[r2SCAN+rVV10] YOBr (Pmmn): volume = 23.7 Å³/atom
[r2SCAN+rVV10] Hf2TiGeO8 (I-4): volume = 10.4 Å³/atom
[PBE] α-NiS (P63/mmc): volume = 13.4 Å³/atom [experiment: volume = 13.71 Å³/atom (300 K, diffraction)]
[r2SCAN] tetragonal LuU4O4S5 (I4/mmm): volume = 18.0 Å³/atom [experiment: volume = 17.65 Å³/atom (diffraction)]